Simulation summary

HSE06@PBE run on stishovite (SiO₂) (space group P4₂/mnm), ε_[100] = -1.5%, uniaxial finished: computed lowest direct band-gap energy E_dir = 7.615 eV; vs lab value: unstrained SiO2 (P42/mnm): optical gap = 8.75 eV (single crystal, 290 K, optical absorption threshold)
HSE06@PBE run on cristobalite-like BPO₄, under biaxial strain of +1% in the (001) plane finished: computed lowest direct band-gap energy E_dir = 9.693 eV
HSE06@PBE run on cubic BAs (space group F-43m), +2.4% uniaxial strain along [111] finished: computed lowest direct band-gap energy E_dir = 3.638 eV; vs lab value: unstrained BAs (zinc blende, F-43m): smallest direct gap = 4.12 eV (300 K, spectroscopic ellipsometry)
PW91 run on AgP₂BiS₆, two-dimensional crystal, lattice parameters set to AgP₂BiSe₆ values (remark: doubtful: a control may not isolate what it is meant to, or may not be quite as described) finished: computed lowest direct band-gap energy E_dir = 2.195 eV
HSE03 run on rock-salt SrTe (space group Fm-3m) finished: computed lowest direct band-gap energy E_dir = 3.023 eV; vs lab value: smallest direct gap = 3.6 eV (optical spectroscopy)
PBE0 run on tetragonal ScInN₂ (space group P-4m2) finished: computed lowest direct band-gap energy E_dir = 3.654 eV
GW (G0W0 from PBE) run on zinc-blende AlP, shear strain of +1.5% between the [001] and [110] directions finished: computed lowest direct band-gap energy E_dir = 4.084 eV; vs lab value: unstrained AlP (F-43m): smallest direct gap = 3.62 eV (experimental value from Madelung's handbook)
PBE0@PBE run on PbSb2O6-type CaSb₂O₆ (space group P-31m) finished: computed lowest direct band-gap energy E_dir = 5.663 eV
TASK run on tetragonal Zn₂STe (space group P-4m2) finished: computed lowest direct band-gap energy E_dir = 2.273 eV
GW (G0W0 from PBEsol) run on cubic AlAs, lattice parameters set to GaAs values finished: computed lowest direct band-gap energy E_dir = 2.870 eV; vs lab value: unstrained AlAs (zincblende, F-43m): smallest direct gap = 2.95 eV (300 K)
GW (G0W0 from PBE) run on zinc-blende AlSb finished: computed lowest direct band-gap energy E_dir = 2.339 eV; vs lab value: smallest direct gap = 2.27 eV (300 K)
DFT (r2SCAN) run on clinoenstatite-type MgGeO₃ finished: computed lowest direct band-gap energy E_dir = 3.487 eV; vs lab value: MgGeO3 (Pbca): optical gap = 5.68 eV (polycrystal, 295 K, diffuse reflectance)
HSE06@PBE run on rhombohedral ZnSiN₂ (space group R3m), -4.5% equibiaxial strain in (0001), other strain components zero finished: computed lowest direct band-gap energy E_dir = 2.693 eV
GW (G0W0 from PBE) run on cubic Li₃Sb (space group Fm-3m) finished: computed lowest direct band-gap energy E_dir = 3.258 eV; vs lab value: Li3Sb (Fm-3m): smallest direct gap = 3.1 eV (film, optical)
PBE0@PBE run on SiGe (space group P-3m1) finished: computed lowest direct band-gap energy E_dir = 1.339 eV
PBE0 run on trigonal GeSi₃ (space group P-3m1) finished: computed lowest direct band-gap energy E_dir = 2.009 eV
DFT (r2SCAN) run on rutile TiO2 (space group P42/mnm), +1.5% biaxial strain in the (001) plane, other dimensions held finished: computed lowest direct band-gap energy E_dir = 2.206 eV; vs lab value: unstrained TiO2 (rutile, P42/mnm): smallest direct gap = 3.2 eV
DFT (PBE) run on rhombohedral CaCN₂ (space group R-3m), +1.6% equibiaxial strain in (0001), other strain components zero finished: computed lowest direct band-gap energy E_dir = 4.404 eV
hybrid DFT (HSE06) run on rock-salt CdS (space group Fm-3m) finished: computed lowest direct band-gap energy E_dir = 2.824 eV; vs lab value: CdS (greenockite, P63mc): band gap = 2.4 eV
hybrid DFT (HSE06) run on GaAlAs2 (space group P3m1), at 4 GPa finished: computed lowest direct band-gap energy E_dir = 1.846 eV
HSE06@PBE run on trigonal HfSiC₂ (space group P3m1), ε_[1-100] = +2%, uniaxial finished: computed lowest direct band-gap energy E_dir = 2.312 eV
r2SCAN0 run on 2H-SnS2 (space group P-3m1), +0.5% biaxial strain in the (0001) plane finished: computed lowest direct band-gap energy E_dir = 3.418 eV; vs lab value: unstrained SnS2 (CdI2 type (C6), P-3m1): smallest direct gap = 2.88 eV (direct transition, optical absorption)
GW (G0W0 from PBE) run on cubic perovskite CsCaF3 (space group Pm-3m) finished: computed lowest direct band-gap energy E_dir = 10.52 eV
WC run on tetragonal ZnCd₂S₂Se (space group I-4m2) finished: computed lowest direct band-gap energy E_dir = 0.872 eV